## Ni (111)/MgSiN2 (100) interface
r²SCAN+rVV10 results
remark: this method failed its lab check
ideal work of separation: 2.32 J/m²
work of adhesion (limited to the metal's work of cohesion): 2.32 J/m²
wetting angle θ: 93 degrees

## Ca2Zn2S3Se [Pm]
AM05 results
mean atomic volume: 24 Å³/atom

## FeIn2Si [P63/mmc]
r2SCAN meta-GGA results
remark: doubtful: it relaxed to a cell whose proportions differ from the given one's by over 8%
mean atomic volume: 20 Å³/atom

## ScTi2NbN4 [P2/m]
r2SCAN meta-GGA results
reflectance dip wavelength: 420 nm
reflectance at the local minimum of the reflection spectrum: 12 %

## Be2Cd3Te5 [I-4m2]
DFT (PBEsol) results
frequency of the lowest Γ-point optical mode (negative values denote imaginary frequencies): 29.26 cm^-1
ε∞ (isotropic average): 8.415
long-wavelength index of refraction (isotropic average): 2.901

## CrRh2Au [P4/mmm]
r2SCAN meta-GGA results
antiferromagnetic ordering temperature: 918 K
molecular-field ordering temperature: 1230 K
Weiss temperature θW: -891 K
total magnon bandwidth W_mag: 352 meV
maximum spin-wave velocity: 120 km s⁻¹

## MgMn2Te4 [Fd-3m]
r²SCAN+rVV10 results
magnitude of the Mn spin magnetic moment with spin-orbit coupling: 4.14 μB
net spin moment with SOC: 8.05 μB per formula unit

## CsAgThTe3 [Cmcm]
r²SCAN+rVV10 results
barycentre of the filled part of the Th 5f band referenced to the valence band edge Ev: -0.98 eV
per-atom electron population of the occupied Te(5s) states: 1.7
barycentre of the filled part of the Te 5s band referenced to the valence band edge Ev: -10.36 eV
per-atom electron population of the occupied Te(5p) states: 4.6
barycentre of the filled part of the Te 5p band referenced to the valence band edge Ev: -1.76 eV

## RbK2RhCl6 [Pmmn]
r²SCAN+rVV10 results
distance to the convex hull: 66 meV per atom
atomisation energy per atom: 3.36 eV per atom
theoretical density: 2.57 g cm⁻³

## Hf2NbAl [P4/mmm]
r2SCAN meta-GGA results
interband imaginary permittivity ε″ at 3 eV: 15
interband imaginary permittivity ε″ at 5 eV: 7.8

## TlInPaBr6 [P-31c]
r²SCAN+rVV10 results
total magnetic moment per atom: 0.1 μ_B/atom

## LaIn2Bi [P4/mmm]
r²SCAN+rVV10 results
D(EF): 0.48 per eV per atom

## La3CuSiSe7 [P63], Mg replacing Cu (Mg_Cu), optimal growth conditions for forming the defect
r²SCAN+rVV10 with HSE06 band edges results
remark: further charges may be stable
formation energy for EF in the middle of the band gap: 0.36 eV

## CaIn2P2 [P63/mmc]
r²SCAN+rVV10 results
mean atomic volume: 25 Å³/atom
measured: volume 24.39 Å³/atom (90 K, diffraction)

## Sn2B2O5 [P1]
r2SCAN meta-GGA results
remark: signs depend on the cell's orientation
electro-optic coefficient r23: -1.86 pm/V
electro-optic coefficient r11: -1.36 pm/V
electro-optic coefficient r13: 0.87 pm/V
electro-optic coefficient r51: -0.56 pm/V
electro-optic coefficient r32: 0.52 pm/V
electro-optic coefficient r31: -0.48 pm/V

## Na2CrF4 [P21/c], temp. 300 K
r²SCAN+U results
frequency below which phonons contribute 50% of κL in 100 nm grains: 73 cm^-1
frequency below which phonons contribute 90% of κL in 100 nm grains: 245 cm^-1

## SrRh2Zn [R-3m]
DFT (PBEsol) results
frequency of the lowest Γ-point optical mode (negative values denote imaginary frequencies): 49.62 cm^-1
300 K lattice-scattering resistivity in the basal plane: 31.26 uOhm cm
c-axis electron-phonon resistivity at 300 K: 149.1 uOhm cm
electron-phonon coupling parameter: 0.275
electronic mean free path ℓ at 300 K: 10.06 nm

## Co3CuAl4 [P2/m], (110) surface, 9.2 Å film
r²SCAN+rVV10 results
surface energy γ: 2.2 J/m²

## CaAc2Si2 [P4/mbm]
r2SCAN meta-GGA results
number of electrons per f.u. not assigned to any atom: 0.29

## Ca3Zn11 [Immm]
r2SCAN meta-GGA results
Ca 3d projected DOS at the Fermi level (states/eV per Ca atom): 0.53
Zn 3d projected DOS at the Fermi level (states/eV per Zn atom): 0.006

## Ti2BP [P63/mmc]
DFT-LDA results
mean atomic volume: 13 Å³/atom

## Cu2SiTe3 [P42/mnm]
HSE06 hybrid DFT results
total magnetic moment per atom: 0.0 μ_B/atom

## InCu2Sn4 [R-3m], +2% biaxial (11-20) strain at constant perpendicular cell length
PET-OMAD-S (machine-learned potential) results
frequency of the lowest Γ-point optical mode (negative values denote imaginary frequencies): 44.40 cm^-1

## Bi3InSn2Se8(20-1) [C2/m], terminated by a half-occupied layer of Bi, with Sn beneath, from the bulk band edges
HSE06 hybrid DFT results
surface electron affinity χ: 4.1 eV

## InF3 [R-3c]
r2SCAN meta-GGA results
average phonon frequency of the In atoms: 184 cm^-1
average phonon frequency of the F atoms: 289 cm^-1

## AgMg2InS4 [Cm]
r2SCAN meta-GGA results
remark: signs depend on the cell's orientation
electro-optic coefficient r13: 0.81 pm/V
electro-optic coefficient r42: 0.78 pm/V
electro-optic coefficient r51: 0.26 pm/V
electro-optic coefficient r33: 0.26 pm/V

## ZrSe2I2 [C2/m], under biaxial strain of +1% in the (001) plane
r²SCAN+D3(BJ) results
strain energy per atom: 1.388 meV per atom
average of the two in-plane principal stresses (tension taken as positive): 0.672 GPa

## Gd3WO6(BO3) [P63], temp. 300 K
r2SCAN meta-GGA results
50% thermal conductivity accumulation frequency: 46 cm^-1
90% thermal conductivity accumulation frequency: 131 cm^-1

## Sc2SnP [Cmcm]
r2SCAN meta-GGA results
400–700 nm absorption cross section per volume of a sphere in water in the small-particle limit: 12 μm²/μm³
700–1350 nm absorption cross section per volume of a sphere in water in the small-particle limit: 6.2 μm²/μm³

## SrAu2Al3 [P6/mmm]
r2SCAN meta-GGA results
frequency of the lowest Γ-point optical mode (negative values denote imaginary frequencies): 83.10 cm^-1

## SnSiSe3 [P21/c]
mTASK results
conduction-band effective mass: 0.64 m₀

## Mg2TaN3 [Cmc21], temp. 600 K
r2SCAN meta-GGA results
median mean free path of heat carriers: 77 nm
median vg (heat carriers): 3.3 km s⁻¹
κ-weighted median phonon relaxation time: 23 ps